With HSE06+D3, we obtain for In2Te3 in #36 a calculated band gap of 0.8 eV. Experimentally, In2Te3 (sphalerite, high-temperature, F-43m) has a band gap of 1.0 eV (298 K, approximate). Calculations on ordered TlSbTe0.25S1.75 in #160 with G0W0 with spin-orbit coupling yield a calculated band gap of 0.9 eV. With rSCAN, we obtain for AuCO3 in #167 a calculated band gap of 0.0 eV. Calculations on Au2InSn in Pmmn (started as Pmmn) with HSE06 hybrid DFT yield a calculated band gap of 0.0 eV. Calculations on CaRh2TlSn in I4mm (at 5 GPa) with HSE12s yield a calculated band gap of 0.0 eV. Calculations on CuAlTe2 in #115 with DD-RSH-CAM with spin-orbit coupling yield a calculated band gap of 1.7 eV. As measured, CuAlTe2 (I-42d) has a band gap of 2.06 eV (approximate). With HSEsol, we obtain for Ti3GeO8 in #10 a calculated band gap of 3.2 eV. With HSE06 hybrid DFT, we obtain for Tl5UTe4 in #12 a calculated band gap of 0.0 eV. With HSE06 hybrid DFT, we obtain for LiTeO2Cl in #11 a calculated band gap of 3.9 eV. With DFT (PBEsol), we obtain for a film, in (100) orientation, of Ca2CuFeO3S (~8 Å thick, outermost Fe replaced by Mn) a calculated band gap of 0.0 eV. With HSE12s, we obtain for Sr2CdAgIn2 in #8 a calculated band gap of 0.0 eV. Calculations on RuAl2 in I4/mmm (-0.75% biaxial strain in the (100) plane) with DFT (PBEsol) yield a calculated band gap of 0.0 eV. In the lab, unstrained RuAl2 (Fddd) shows a band gap of 0.3 eV (polycrystal, 95% dense, Arrhenius fit of resistivity above 500 K). With r2SCAN+rVV10, we obtain for ordered La3BiTe1.5Se0.5 in #12 a calculated band gap of 0.0 eV. Calculations on K2Hg3IrO6 in #12 with r2SCAN meta-GGA yield a calculated band gap of 0.0 eV. Calculations on Lu5Sb3S in #193 with DFT (PBEsol) yield a calculated band gap of 0.0 eV. Calculations on the (010) facet of Sr2Ni2Sn2N in #12 (4.2 Å thin film) with PBEsol+DMFT yield a calculated band gap of 0.0 eV.